| formula | space group | system | measured | method | result |
|---|---|---|---|---|---|
| RhSr<sub>2</sub>O<sub>4</sub> | I4/mmm, No. 139 | j: 0.2, double counting: following, bands: pbesol, kelvin: 600 | RhSr2O4 (I41/acd): Sommerfeld coefficient 17.71 mJ/(mol K²) (from 1.5 to 7 K, from the heat capacity, on a single crystal) | PBEsol+DMFT at 600 K with J = 0.2 eV, paramagnetic | DMFT bandgap E<sub>g</sub> in the PM phase 0.0 eV; DMFT mass renormalization 1.46; DMFT-calculated electronic heat capacity coefficient per f.u. 18.1 mJ/(mol K²); maximum persistent local magnetic moment along one axis in the paramagnetic state (DMFT) 0.35 μB; maximum root-mean-square z component of the instantaneous local moment in DMFT 1.31 μB |
| CuFe<sub>2</sub>Ge<sub>2</sub> | Pmma, No. 51 | - | band gap 0 eV (a metal, no gap), Sommerfeld coefficient 25.2 mJ/(mol K²) (at a low temperature, from the heat capacity, on a polycrystal) | PBEsol+DMFT at 600 K with a fixed double counting, paramagnetic | DMFT bandgap E<sub>g</sub> in the PM phase 0.0 eV; DMFT mass renormalization 2.14; DMFT-calculated electronic heat capacity coefficient per f.u. 25.5 mJ/(mol K²); maximum root-mean-square z component of the instantaneous local moment in DMFT 1.98 μB; DMFT persistent local moment 1.03 μB |
| tetragonal Fe<sub>2</sub>B | - | - | band gap 0 eV (a metal, no gap), Sommerfeld coefficient 10.641 mJ/(mol K²) | PBEsol+DMFT at 600 K with a fixed double counting, paramagnetic | DMFT bandgap E<sub>g</sub> in the PM phase 0.0 eV; DMFT mass renormalization 2.52; DMFT-calculated electronic heat capacity coefficient per f.u. 45.8 mJ/(mol K²); maximum root-mean-square z component of the instantaneous local moment in DMFT 2.03 μB; maximum persistent local magnetic moment along one axis in the paramagnetic state (DMFT) 1.09 μB |